Calculated properties

TiVO₃ (R3c, no. 161); r2SCAN+U; energy above hull: 16 meV/atom; density: 4.69 g/cm³
In₂BrCl (Amm2, no. 38); r2SCAN+rVV10; energy above hull: 11 meV/atom; cohesive energy: 2.89 eV/atom; density: 4.82 g/cm³
TaF₅ (Pnma, no. 62); r2SCAN+rVV10; energy above hull: 16 meV/atom; cohesive energy: 5.60 eV/atom; density: 5.07 g/cm³; formation energy with spin-orbit coupling: -3.469 eV/atom [experimental value: TaF5 (C2/m): density 5 g/cm³, formation enthalpy -1903 kJ/mol (at 298 K)]
C23H27N3O3S (P1); r2SCAN+rVV10; energy above hull: 168 meV/atom; cohesive energy: 4.83 eV/atom; density: 1.39 g/cm³
TlAlGeO₄ (P31c, no. 159); r²SCAN; energy above hull: 5 meV/atom; cohesive energy: 5.14 eV/atom; density: 5.50 g/cm³; formation energy with spin-orbit coupling: -2.125 eV/atom
Sr₃Rh₂O₉ (R3̄c, no. 167); r²SCAN; energy above hull: 17 meV/atom; cohesive energy: 4.75 eV/atom; density: 5.70 g/cm³
Ba₈Fe₈O₂₁ (P1, no. 1); r2SCAN+U; energy above hull: 22 meV/atom; density: 5.87 g/cm³
Rb₂NpPu₂S₆ (C2/m, no. 12); r2SCAN+rVV10; energy above hull: 6 meV/atom; cohesive energy: 4.88 eV/atom; density: 5.41 g/cm³